{"compound": "n = 2 Ruddlesden–Popper Sr₃Ti₂O₇", "method": "PBE0", "theoretical electronic band gap [eV]": 4.22, "expt.": "band gap = 3.44 eV (powder, 295 K, diffuse reflectance)"}
{"compound": "Pb₂In₂O₅", "space_group": "Immm", "method": "SevenNet-l3i5 (machine-learned potential)", "lowest zone-centre optic mode frequency (negative when imaginary) [cm^-1]": -115.0}
{"compound": "amorphous Sb32As25Te43", "method": "r2SCAN with HSE06's shift", "remark": "a learned potential made the glass", "index of refraction at 1550 nm": 5.145}
{"compound": "MgSbSe₂Br", "space_group": "C2/m", "method": "r2SCAN+rVV10 shifted to the HSE06 gap", "static index of refraction (electronic only)": 2.80, "clamped-ion dielectric permittivity ε(∞)": 7.84, "index of refraction at 589 nm": 3.17, "optical birefringence (λ → ∞)": 0.426, "birefringence Δn at 589 nm": 0.674, "photon energy at which the direct absorption coefficient reaches 1 μm⁻¹ [eV]": 2.39}
{"compound": "Ni₂TeS", "space_group": "Pmmn", "method": "r2SCAN+rVV10", "theoretical electronic band gap [eV]": 0.00}
{"compound": "GaAlSb₂", "space_group": "R3m", "system": "point defect Si_Al, at the chemical potential limit most favorable to the defect", "method": "r2SCAN+rVV10 with HSE06 band edges", "formation energy at the VBM for charge state +1 [eV]": 0.16, "formation energy at the VBM for charge state 0 [eV]": 1.20, "formation energy at the VBM for charge state -1 [eV]": 2.78}
{"compound": "MgZn₂Te₃", "space_group": "Cc", "system": "point defect Zn_Te, on the 4a site, fractional coordinates 0.37, 0.24, 0.63", "method": "r2SCAN+rVV10 with HSE06 band edges", "zero-phonon line for hole capture in charge state -1 [eV]": 1.62, "lattice relaxation energy for hole capture by the -1 charge state [eV]": 0.33, "average vibrational quantum for hole capture by a center of charge -1 [meV]": 18, "lower bound on the HR factor for hole capture at charge -1": 18.6, "classical barrier for nonradiative hole capture in charge state -1 [eV]": 1.27, "emission peak energy for radiative hole capture in charge state -1 [eV]": 1.29}
{"compound": "CaMg₆MnO₈", "space_group": "P4/mmm", "method": "r2SCAN+U", "energy above the ground-state hull [meV atom⁻¹]": 75, "density [g cm⁻³]": 3.75}